Laboratory data

| composition | unit cell volume [Å³], measured |
|---|---|
| K2NiF4 (I4/mmm, Z = 2, 298 K, powder X-ray diffraction) | 210.4 |
| NaF (villiaumite, rock salt, Fm-3m, 8 atoms per cell, 298 K, X-ray diffraction) | 99.52 |
| Cr3P (Fe3P type, I-4, Z = 8) | 381.9 |
| ThCo5 (CaZn5 type, P6/mmm, Z = 1, X-ray diffraction) | 86.3 |
| V2NiSe4 (C2/m, 14 atoms per cell, diffraction) | 243.8 |
| BaAl2O4 (H2_8, P6322, 14 atoms per cell) | 207.2 |
| FeSi2 (tetragonal, P4/mmm, Z = 1) | 37.2 |
| Pr2CuO4 (I4/mmm, Z = 2, 298 K, powder XRD) | 191.7 |